DFT results

DFT-r2SCAN gives rhabdophane-type neodymium phosphate an enthalpy of formation of -3.22 eV atom⁻¹. In experiments on NdPO4 (monazite, P21/c), the formation enthalpy is -1965 kJ/mol, or -3.394 eV/atom (powder, 298.15 K, high temperature drop solution calorimetry).
PBEsol+DMFT at 600 K with a fixed double counting gives orthorhombic As2FeK2 in Ibam (double counting: fixed, kelvin: 600) a minimum of the magnetic-ion character at the VBM and at the CBM (DMFT, 0 if gapless or if the gap is set by a wide band) of 0.0 %.
DFT-PBE predicts that tetragonal KMgSb in P4/nmm ((110) plane strained biaxially by -3%) has an energy difference ΔE with respect to the unstrained lattice of 9.496 meV atom⁻¹ and a ⟨σ_∥⟩ (tension positive) of -1.671 GPa.
DFT-HSE06 gives anti-Ruddlesden-Popper Ca4OSb2 a calculated E_g^dir of 1.84 eV.